crystal  space group  case  experimental value  method  remark  result
MgSiAs₂(110) contacted by Pd(100)  -  -  -  r2SCAN+rVV10 with HSE06 band edges  this method failed a lab check: a barrier's change between two metals on one substrate  Ec − EF at the interface 0.665 eV; EF − Ev at the interface 1.09 eV
Ba₂O₄Zr  Pbam  -  -  DFT (r2SCAN)  -  calculated direct gap Eg^dir 3.59 eV
CuSiO3  Pmma  -  CuSiO3 (dehydrated dioptase, R-3): band gap 3.52 eV (powder, 300 K, UV-VIS reflectance)  hybrid DFT (HSE06)  -  calculated direct gap Eg^dir 4.57 eV; volumetric mass density 3.65 g/cm^3; energy relative to competing phases 12 meV per atom
La2CuN  Cmcm  -  -  DFT (r2SCAN)  -  size of the N NMR quadrupolar coupling CQ 0.997 MHz; highest NQR transition frequency for N 0.770 MHz
Rb2CaCd2S4  C2/m  -  -  r2SCAN+SOC  -  energy separation of the spin-split valence bands 0.00 meV; k-linear spin-splitting coefficient of the valence band 0.00 eV Å; magnitude of the conduction-band spin splitting 0.00 meV; conduction band spin splitting parameter αc 0.00 eV Å
As₄BaSr₅  C2/m  -  -  r2SCAN+rVV10  -  me* 0.52 m0
SrSeO3  P21/c  interstitial H, in the growth that favours it most  -  r2SCAN+rVV10 with HSE06 band edges  further charges may be stable  formation energy for EF in the middle of the band gap 1.50 eV
KPb₄S₅  C2/m  -  -  r2SCAN+rVV10  -  enthalpy of formation -0.74 eV/atom
CaGaIn₂  I4/mmm  -  -  DFT (r2SCAN)  -  interband ε2 at 0.5 eV 95; interband ε2 at 0.75 eV 64; interband ε2 at 1 eV 58; interband ε2 at 1.25 eV 45; interband ε2 at 1.5 eV 34; interband ε2 at 2 eV 19
SrₓAg₁₋ₓO (x = 0.933)  Fm3̄m  randomly substituted solid solution  -  DFT (r2SCAN)  -  enthalpy of mixing 11.0 meV per atom; interaction parameter Ω 0.353 eV per shared site; net spin magnetization 0.03 μB per atom; volumetric mass density 5.15 g/cm^3; departure of the cell volume from Vegard's law (positive if larger) 0.6 %
GeB2O5  P1  -  -  r2SCAN+rVV10  -  24 component of the elastic stiffness tensor in Voigt notation 1.0 GPa; 25 component of the elastic stiffness tensor in Voigt notation -0.6 GPa; 26 component of the elastic stiffness tensor in Voigt notation 71.3 GPa; 34 component of the elastic stiffness tensor in Voigt notation 1.0 GPa; 35 component of the elastic stiffness tensor in Voigt notation -3.2 GPa; 36 component of the elastic stiffness tensor in Voigt notation 5.0 GPa
LaO₆SbTi  P312  -  -  hybrid DFT (HSE06)  without LO-TO splitting  highest phonon wavenumber at q = 0 (without LO–TO splitting) 695 1/cm